r²SCAN+rVV10 predicts that Rb3NaAu2Bi2 (Pm) has a computed minimum direct band gap of 0.94 eV and a computed band gap including spin-orbit coupling of 0.63 eV. DFT-HSE06 gives Tl5BiS4 (C2/m) a computed minimum direct band gap of 1.05 eV, a computed band gap including spin-orbit coupling of 0.68 eV and a computed lowest direct energy gap with spin–orbit effects of 0.75 eV. r²SCAN0 predicts that CdI2-type MgI2 (P-3m1) has a computed minimum direct band gap of 5.96 eV. DFT-r2SCAN predicts that KNp3O9 (Pm, monoclinic) has a computed minimum direct band gap of 0.79 eV and a computed band gap including spin-orbit coupling of 0.00 eV. r²SCAN+rVV10 gives C20H16Br2CuN8S2 (P-1) a computed minimum direct band gap of 1.70 eV. r²SCAN+rVV10 predicts that C34H28N6O2 (P-1) has a computed minimum direct band gap of 3.23 eV. DFT-HSE06 predicts that Tl3Mn2PaSe6 (C2/m, monoclinic) has a computed minimum direct band gap of 1.86 eV and a computed band gap including spin-orbit coupling of 1.56 eV. DFT-HSE06 gives Ca2TeS (R-3m, rhombohedral) a computed minimum direct band gap of 3.11 eV, a computed band gap including spin-orbit coupling of 1.86 eV and a computed lowest direct energy gap with spin–orbit effects of 3.03 eV. DFT-HSE06 predicts that CsBe2InF8 (C2/m, monoclinic) has a computed minimum direct band gap of 7.59 eV and a computed band gap including spin-orbit coupling of 7.53 eV. DFT-HSE06 gives Ca4P2Te (Fd-3m, cubic) a computed minimum direct band gap of 2.27 eV, a computed band gap including spin-orbit coupling of 2.27 eV and a computed lowest direct energy gap with spin–orbit effects of 2.27 eV. DFT-HSE06 gives KNO2 (Cm) a computed minimum direct band gap of 4.58 eV and a computed band gap including spin-orbit coupling of 4.54 eV. DFT-HSE06 gives CsDyMnCl6 (P312) (remark: 4f levels left out) a computed minimum direct band gap of 5.55 eV. GW (G0W0@r²SCAN) predicts that Na3SmBr6 (R-3) (remark: 4f levels left out) has a computed minimum direct band gap of 7.47 eV, a quasiparticle residue at the top of the valence band of 0.81 and a Z(CBM) of 0.85. r²SCAN+U gives CuNb2O6 (C2/m) a computed minimum direct band gap of 2.37 eV. DFT-r2SCAN gives BaSr2PN (P63/mmc, hexagonal) a computed minimum direct band gap of 1.33 eV. DFT-HSE06 predicts that ZnAlPSe (R3m, rhombohedral) has a computed minimum direct band gap of 3.12 eV and a computed band gap including spin-orbit coupling of 2.83 eV. DFT-HSE06 gives Mg3SeS2 (Cc, monoclinic) a computed minimum direct band gap of 4.08 eV. DFT-HSE06 predicts that HgZn4Se5 (P21, monoclinic) has a computed minimum direct band gap of 1.87 eV. DFT-HSE06 predicts that Cs3HTe2 (P21/c, monoclinic) has a computed minimum direct band gap of 2.74 eV and a computed band gap including spin-orbit coupling of 2.49 eV. DFT-HSE06 predicts that LiInPaBr6 (P-31c, trigonal) has a computed minimum direct band gap of 3.19 eV. DFT-HSE06 gives BaWO3F2 (P21) a computed minimum direct band gap of 5.14 eV, a computed band gap including spin-orbit coupling of 5.02 eV, a crystal density of 5.74 g/cm3 and an E_hull (compound itself excluded from the hull) of 19 meV/atom. revPBE+D3 gives orthorhombic elemental iodine a computed minimum direct band gap of 1.17 eV. In the lab, I (Cmce) shows a band gap of 1.3 eV. DFT-HSE06 predicts that LiBiW2O8 (P2/c, monoclinic) has a computed minimum direct band gap of 3.43 eV, a computed band gap including spin-orbit coupling of 2.89 eV and a computed lowest direct energy gap with spin–orbit effects of 3.06 eV. DFT-HSE06 gives C16H14Cu2I2N4S2 (P21/c, monoclinic) a computed minimum direct band gap of 2.52 eV, a computed band gap including spin-orbit coupling of 2.46 eV and a computed lowest direct energy gap with spin–orbit effects of 2.46 eV.